First-principles data

cesium magnesium iodide (CsMgI3) in P63/mmc, no. 194; r²SCAN; density: 4.26 g/cm³; energy above competing phases: -7 meV/atom; cohesive energy: 2.70 eV/atom
Rb2MgMnF6 in P4/mmm, no. 123; r²SCAN+U; density: 4.23 g/cm³; energy above competing phases: 1 meV/atom
VBe in P4/mmm; r²SCAN; density: 4.63 g/cm³; cohesive energy: 4.23 eV/atom; states at Fermi level: 0.824 per eV per atom
ErPd2Pb Heusler compound; r²SCAN; density: 12.42 g/cm³; energy above competing phases: 18 meV/atom; states at Fermi level: 0.44 per eV per atom
NaSrBr3 in R-3, no. 148; r²SCAN+rVV10; density: 3.50 g/cm³; energy above competing phases: 45 meV/atom; cohesive energy: 3.63 eV/atom
Heusler YAu2In in Fm-3m, no. 225; r²SCAN; density: 11.82 g/cm³; energy above competing phases: -20 meV/atom; cohesive energy: 4.12 eV/atom; states at Fermi level: 0.39 per eV per atom
Heusler MgNi2Sn; r²SCAN; density: 7.58 g/cm³; cohesive energy: 3.80 eV/atom; states at Fermi level: 0.48 per eV per atom
Ta2ReRh in Fm-3m, no. 225; r²SCAN; density: 16.79 g/cm³; cohesive energy: 7.61 eV/atom; states at Fermi level: 0.44 per eV per atom
NiPt3S4 in P42/m; r²SCAN; density: 9.68 g/cm³; energy above competing phases: 12 meV/atom; cohesive energy: 4.70 eV/atom
Nb2Re2N3 in P63/mmc, no. 194; GGA-PBE; density: 12.69 g/cm³; energy above competing phases: 77 meV/atom; cohesive energy: 7.13 eV/atom; states at Fermi level: 0.19 per eV per atom
B2 ScAg in Pm-3m; GGA-PBEsol; density: 6.560 g/cm³; mean distance to the nearest neighbour: 2.929 Å; lattice constant a: 3.382 Å; mean distance from the Ag site to its 8 nearest neighbours: 2.929 Å [observed: a = 3.412 Å (experimental lattice constant quoted from earlier work)]
Rb4Pb3Sn in P-43n; r²SCAN+rVV10; density: 5.09 g/cm³; energy above competing phases: 12 meV/atom; cohesive energy: 2.36 eV/atom
SbOI in P4/nmm; r²SCAN+D4; density: 6.27 g/cm³; energy above competing phases: 84 meV/atom
Li2Pd3 in R-3m, no. 166; r²SCAN; density: 7.92 g/cm³; cohesive energy: 3.42 eV/atom; states at Fermi level: 0.452 per eV per atom
Te3O8 in C2, no. 5; r²SCAN; density: 5.65 g/cm³; energy above competing phases: 27 meV/atom; cohesive energy: 3.63 eV/atom
Ag2Hg(CN)4 in P1, no. 1; r²SCAN+rVV10; density: 4.64 g/cm³; cohesive energy: 4.62 eV/atom
CrUO6 in C2/c, no. 15; r²SCAN+U; density: 4.56 g/cm³; energy above competing phases: -12 meV/atom
Rb2PtH3Br3 in P31m, no. 157; r²SCAN; density: 4.50 g/cm³; energy above competing phases: 8 meV/atom; cohesive energy: 2.97 eV/atom
ErNi4As2 in P42/mnm, no. 136; r²SCAN; density: 9.58 g/cm³; energy above competing phases: -1 meV/atom; states at Fermi level: 0.68 per eV per atom
CaMgN2 in P63/mmc; r²SCAN; density: 3.15 g/cm³; energy above competing phases: 230 meV/atom; cohesive energy: 3.96 eV/atom
CaVS2 in R-3m; r²SCAN; density: 3.37 g/cm³; energy above competing phases: 70 meV/atom; cohesive energy: 4.99 eV/atom
CaNiC2 in Cc, no. 9; GGA-PBE; density: 4.00 g/cm³; energy above competing phases: 7 meV/atom; cohesive energy: 5.77 eV/atom; states at Fermi level: 0.04 per eV per atom
K2PdP2 in I41/amd, no. 141; r²SCAN+rVV10; density: 3.15 g/cm³; energy above competing phases: 59 meV/atom; cohesive energy: 3.24 eV/atom [observed: K2PdP2 (K2PdAs2 type, Cmcm): density = 3.142 g/cm³ (X-ray)]
BaAlBO4 in I-4; r²SCAN; density: 4.14 g/cm³; cohesive energy: 6.40 eV/atom
Tl2PdBr4 in P4/mmm, no. 123; r²SCAN+rVV10; density: 5.95 g/cm³; cohesive energy: 2.87 eV/atom
CaMoO3 in Pnma, no. 62; r²SCAN+U; density: 5.09 g/cm³; energy above competing phases: 6 meV/atom [observed: density = 5.171 g/cm³ (perovskite type, X-ray cell volume)]
KNa5O3 in P3m1; GGA-PBE; density: 2.27 g/cm³; cohesive energy: 2.88 eV/atom
Sb2TeI in R-3m, no. 166; r²SCAN+rVV10; density: 5.88 g/cm³; energy above competing phases: 17 meV/atom; cohesive energy: 2.57 eV/atom; states at Fermi level: 0.01 per eV per atom
Cs2SrV2O7 in R-3m, no. 166; r²SCAN; density: 3.61 g/cm³; energy above competing phases: 20 meV/atom; cohesive energy: 5.42 eV/atom
K3OsTa2O9 in P-3m1; r²SCAN; density: 7.26 g/cm³; cohesive energy: 5.91 eV/atom
h-boron nitride; r²SCAN+rVV10; density: 2.33 g/cm³; energy above competing phases: -1249 meV/atom; cohesive energy: 6.96 eV/atom [observed: density = 2.25 g/cm³ (hexagonal, theoretical), cohesive energy = 6.6 eV per atom (hexagonal)]
Ca2VCo2Ge5 in Ibam, no. 72; r²SCAN; density: 6.00 g/cm³; cohesive energy: 4.15 eV/atom; states at Fermi level: 0.50 per eV per atom